formula & symmetry & measured & theory & remark & result \\
\hline
NiCoF$_6$ & R$\bar{3}$ & - & HSE & - & magnetic moment 0.38 μB per atom \\
Cs$_3$PtF & R$\bar{3}$c & - & r²SCAN & - & calculated density 5.69 g/cm^3; signed distance to the hull of all other phases (positive above) 40 meV/atom; cohesive energy of the solid 2.91 eV atom⁻¹ \\
B2 RuTi & Pm-3m & volume 14.42 Å³/atom (diffraction) & RPBE & - & cell volume per atom 14.9 Å³/atom \\
KLuS$_2$ & R$\bar{3}$m & highest zone-centre phonon 287 cm⁻¹ (single crystal, 300 K, Raman) & r²SCAN+rVV10 & without LO-TO splitting & top zone-centre optical mode 290 cm⁻¹ \\
beta1-NiZn & P4/mmm & - & PET-OMAD-S (machine-learned potential) & - & single-crystal elastic constant C44 110.8 GPa; ν$_{VRH}$ 0.299; polycrystalline P-wave velocity 5.385 km s⁻¹; transverse sound velocity v$_t$ of the polycrystalline aggregate 2.883 km s⁻¹; Debye temperature from elastic wave velocities 424.9 K \\
CN adsorbed on the Si-terminated 3C-SiC(111) surface & - & - & LDA & counted from the hydrogen-terminated face & change in surface stress (Δf) -2.30 N/m \\
RbMnF$_4$ & P4/mmm & - & r²SCAN+U & - & calculated density 3.72 g/cm^3 \\
Pt$_3$GeSi$_5$ & Imm2 & - & GGA-PBE & - & cell volume per atom 16.8 Å³/atom \\